Simulation summary

Within r2SCAN+rVV10, PtHfLi2Sb2 (No. 115) is found to have a density of 8.44 g/cm³, a cohesive energy of 4.28 eV/atom and a states at Fermi level of 0.06 per eV per atom.

copper(I) chloride (No. 215) was studied in r2SCAN+rVV10, where its formation energy equals -0.55 eV per atom. In the lab, CuCl (zincblende, F-43m) shows a formation enthalpy of -134.7 kJ/mol, or -0.698 eV/atom (298 K).

NdInO3 (Pnma) was studied in r²SCAN, where its formation energy equals -2.75 eV per atom.

a ZnMgO2(11-20) slab (No. 166) (9.0 Å film) was studied in PBEsol, where its surface energy equals 1.89 J/m².

Within r2SCAN+D4, Ti2Bi2S5 (No. 164) is found to have a volume of 21.3 Å³ per atom.

Zr3CN2 (No. 164) was studied in SevenNet-0 (machine-learned potential), where its elastic constant C44 equals 125.6 GPa.

B2 TlSm was studied in PBEsol, where its rise of pressure for each kelvin at fixed volume and 300 K by PBEsol equals 2.83 MPa/K and its absolute value of the change of pressure for each kelvin at fixed volume and 300 K by PBEsol equals 2.83 MPa/K.

Within HSEsol, a Li4GeSiS6(010) slab (No. 8) (17.7 Å film) is found to have a surface electron affinity of 3.32 eV.

Within PBEsol, NbTaC2 (No. 187) is found to have an elastic constant C13 of 146.1 GPa, an elastic constant C33 of 745.5 GPa, an elastic constant C44 of 66.75 GPa, a Drude plasma energy (mean over directions) of 5.400 eV, a Drude plasma energy (in the basal plane) of 5.745 eV and a Drude plasma energy (along c) of 4.634 eV.

Within r²SCAN, B2 AlPt (Pm-3m) is found to have a density of states within about 0.2 eV of the Fermi level of 0.306 states/eV per atom, a Drude plasma energy (mean over directions) of 8.248 eV and a resistivity times mean free path, ρλ (mean over directions) of 8.062 10⁻¹⁶ Ω m².

Within LDA, ZrNd3Sb5 (No. 193) (compare: mixture) (remark: 4f levels left out) is found to have a volume in LDA of 25.81 Å³ per atom and a formation energy in LDA of -1.031 eV per atom.

Within PBEsol, potassium tetrabromoplatinate(II) (No. 123) is found to have a lowest optical phonon at the zone centre (negative if imaginary) of 47.79 cm⁻¹.

Sn2InKS6 (No. 8) was studied in r2SCAN+rVV10, where its formation energy equals -0.80 eV per atom.

Ti2CN (No. 160) was studied in PBEsol, where its phonon-limited resistivity at 300 K equals 16.8 μΩ cm.

Within r²SCAN, Bi2Mn2Ca (No. 11) is found to have a volume of 26.5 Å³ per atom.

Within r2SCAN+D3(BJ), a 2D form of Sn3ZrSe8 (No. 164) (2 layers) is found to have a cleavage energy of 0.33 J/m².

a Cd2SeTe(11-20) slab (No. 156) (4.4 Å film) was studied in PBE, where its surface ionization energy equals 5.67 eV.

Within PBEsol, cubic potassium tantalate (+2.4% biaxial strain in the (001) plane) (remark: without LO-TO splitting) is found to have a highest zone-center phonon of 533 cm⁻¹. Experiment gives unstrained KTaO3 (Pm-3m) a highest zone-centre phonon of 546 cm⁻¹ (single crystal, 300 K, hyper-Raman scattering).

Within r²SCAN, Ba8RuSi (P4/nmm) is found to have a density of 3.67 g/cm³, an energy above competing phases of -7 meV/atom, a cohesive energy of 2.92 eV/atom and a states at Fermi level of 0.54 per eV per atom.

Within MACE-MPA-0+D3(BJ) (machine-learned potential), a 2D form of Bi2Sb2Se3Te3 (No. 8) (1 layer) is found to have a cleavage energy of 0.43 J/m².

In2TeSe2 (No. 8) was studied in PBE, where its electron effective mass equals 0.13 electron masses.

Within r²SCAN, MnFe4Al8 (I4/mmm) is found to have a largest atomic moment of 3.92 μB, a magnetisation of 0.68 T, a size of the spin polarisation at Fermi level of 50 % and a lead of parallel spins over the best other order of 19 meV per magnetic atom.

Ga3InB2N6 (No. 156) was studied in PET-OMAD-S (machine-learned potential), where its lowest optical phonon at the zone centre (negative if imaginary) equals 62.73 cm⁻¹.

magnesium oxide (No. 139) (under +0.8% of biaxial strain in the (001) plane) was studied in PBE, where its calculated widest gap near the Fermi level equals 4.352 eV and its calculated gap between filled and empty levels equals 4.352 eV. In the lab, unstrained MgO (rock salt, Fm-3m) shows a band gap of 7.83 eV.

Within r²SCAN, BaPdI4O12 (No. 1) is found to have a magnetic moment of 0.00 μB per atom.

UPa3Sb5 (No. 193) was studied in r2SCAN+rVV10, where its density equals 10.69 g/cm³, its energy above competing phases equals 7 meV/atom, its cohesive energy equals 5.15 eV/atom and its states at Fermi level equals 0.68 per eV per atom.

A 2D form of monoclinic indium monoselenide (3 layers) was studied in PET-OMAD-S+D3(BJ) (machine-learned potential), where its cleavage energy equals 0.89 J/m².

Within r²SCAN, AlGaP2 (No. 115) is found to have a hole mass (harmonic mean over directions) of 0.296 m_e.

A-type yttrium oxide (No. 164) was studied in revPBE, where its calculated band gap equals 4.25 eV. Experiment gives Y2O3 (Ia-3) a band gap of 5.7 eV.

A neutral lattice vacancy (Vac(Ag)) in hcp silver (36-atom cell) was studied in r2SCAN+rVV10 (remark: doubtful: the k-mesh, or the interpolation on it, may be too coarse), where its density of states within about 0.4 eV of the Fermi level equals 0.281 states/eV per atom.

cooperite (platinum(II) sulfide) (-0.75% uniaxial strain along [001]) was studied in revTPSS, where its volume equals 18.6 Å³ per atom. When unstrained PtS (P42/mmc) is measured, the volume is 18.36 Å³/atom (diffraction).

YSeH (No. 187) (+0.8% uniaxial strain along [11-20]) was studied in PBE0@PBE, where its calculated smallest direct gap equals 3.392 eV.